| formula | space group | case | theory | remark | result | expt. |
|---|---|---|---|---|---|---|
| Sc5Ir2 | C2/c | - | r²SCAN | - | ħω_p 1.61 eV; vF,rms 1.55 ×10⁵ m/s; ρ·λ 32.5 ×10⁻¹⁶ Ω m²; minimum plasma energy ħω_p 1.15 eV; maximum Drude plasma frequency 1.85 eV; ρλ product along the best axis 23.3 ×10⁻¹⁶ Ω m² | - |
| InLi2RbBr5Cl | P1 | at 2 GPa | PET-OMAD-S (machine-learned potential) | - | volume per atom 27.8 Å^3/atom | - |
| Zn2AuCu2Ti2 | R-3m | - | r²SCAN | - | worst-axis resistivity scaling figure of merit ρ0 × λ 32.3 ×10⁻¹⁶ Ω m² | - |
| SrV6O11 | Cc | - | r²SCAN+U | - | frequency of the highest phonon mode 767 cm^-1; maximum ωLO(Γ) 746 cm^-1; centroid of the phonon DOS 366 cm^-1; Debye temp. (from avg. phonon frequency) 702 K; width of the largest phonon bandgap 20 cm^-1; phonon zero-point energy EZP 68.0 meV atom⁻¹ | - |
| Au3Sr5 | I4/mcm | - | r²SCAN | - | CIELAB lightness 87; CIELAB a* (+ red, − green) -2; yellowness (b*) 3; CIELAB chroma C* 3 | - |
| Ir2RuTi2GeSi | I212121 | - | r²SCAN | - | magnetization M 0.00 Bohr magnetons per atom | - |
| Na2GeO3 | Cmc21 | - | r²SCAN | signs depend on the cell's orientation | electronic contribution to the Pockels coefficient r33 -0.03 pm/V; electronic contribution to the Pockels coefficient r13 -0.15 pm/V; electronic contribution to the Pockels coefficient r23 -0.04 pm/V; electronic contribution to the Pockels coefficient r51 -0.14 pm/V; electronic contribution to the Pockels coefficient r42 -0.03 pm/V | - |
| Al6AuCuY2 | P4mm | - | r²SCAN | - | worst-axis resistivity scaling figure of merit ρ0 × λ 30.4 ×10⁻¹⁶ Ω m² | - |
| Pt2Hf2Mg | P4/mbm | - | r²SCAN | - | elastic shear modulus 50 GPa; E 135 GPa | - |
| In2CuMg2 | Ibam | - | r²SCAN | elastically unstable | elastic modulus c11 58.5 GPa; elastic modulus c12 43.9 GPa; elastic modulus c13 37.1 GPa; elastic modulus c22 95.7 GPa; elastic modulus c23 31.4 GPa; elastic modulus c33 63.5 GPa | - |
| GeO2 | I4/m | - | rigid-ion Morse (force field) | - | volume per atom 11.6 Å^3/atom | GeO2 (P42/mnm): volume = 9.26 Å³/atom (diffraction) |
| ZrUBaS6 | P-31c | - | r²SCAN+rVV10 | - | avg. Bader vol. (Ba) 28.2 Å3; avg. Bader vol. (U) 17.4 Å3; avg. Bader vol. (Zr) 12.5 Å3; avg. Bader vol. (S) 32.3 Å3 | - |
| C3H13CaO11P | P21 | - | r²SCAN+rVV10 shifted to the HSE06 gap | - | n∞ 1.53; optical dielectric constant 2.33; 589 nm refractive index 1.54; optical birefringence (λ → ∞) 0.025; birefringence at a wavelength of 589 nm 0.027; Abbe value 76 | - |
| CdCaO2 | Fd-3m | temperature: 600, bands: hse06, doping: 21 | r²SCAN's bands fitted to HSE06's (with spin-orbit coupling) | - | HSE06+SOC band gap of the bands used (negative for band overlap) 3.41 eV | - |
| Pd3Rb2Se4 | Fddd | - | r²SCAN+rVV10 and r²SCAN | - | electron Fröhlich coupling constant 1.29; Eb (electron polaron) 15 meV; αh 1.85; polaronic binding energy of a hole 22 meV | - |
| Ta2Hf3N5 | C2/m | - | LDA | - | average DOS within approximately ±0.2 eV of the Fermi level 0.298 states/eV per atom | - |
| Sn3CrSe6 | R3 | - | HSE06 | - | calculated bandgap 0.00 eV | - |
| CuMg2Sc | Cmcm | - | r²SCAN | - | wavelength at the reflectance minimum 390 nm; dip reflectance 36 % | - |
| Li2PaMoO6 | P-1 | - | r²SCAN shifted to the HSE06 gap | - | n∞ 2.36; optical dielectric constant 5.55; 589 nm refractive index 1.88; optical birefringence (λ → ∞) 0.271; birefringence at a wavelength of 589 nm 0.230; E_onset (direct absorption, α = 1/μm) 1.64 eV | - |
| aluminogermanate sodalite Al3Na4Ge3O12Br | - | - | r²SCAN | - | 2p orbital population per O atom (occupied states) 5.2; band center ε_2p − E_VBM of occupied O states -1.85 eV; 4p orbital population per Br atom (occupied states) 5.7; band center ε_4p − E_VBM of occupied Br states -0.03 eV | - |
| RhFe4Zr5 | P4/mmm | - | r²SCAN | - | DOS(EF) 0.73 per eV per atom | - |
| VPd3Se4 | P-43m | - | HSE06 | - | calculated bandgap 0.00 eV | - |
| Al9Cu4Ni2 | P-3m1 | - | BLYP | - | average DOS within approximately ±0.4 eV of the Fermi level 0.226 states/eV per atom | - |
| orthorhombic perovskite CaKF3 | - | S_F defect, on the 8d position, fractional coordinates 0.21, 0.54, 0.71 | r²SCAN with HSE06 band edges | further charges may be stable | unpaired-electron count n_unp at a net charge of +3 0.00; unpaired-electron count n_unp at a net charge of +2 1; unpaired-electron count n_unp at a net charge of +1 0.00; unpaired-electron count n_unp at a net charge of 0 1; unpaired-electron count n_unp at a net charge of -1 0.00 | - |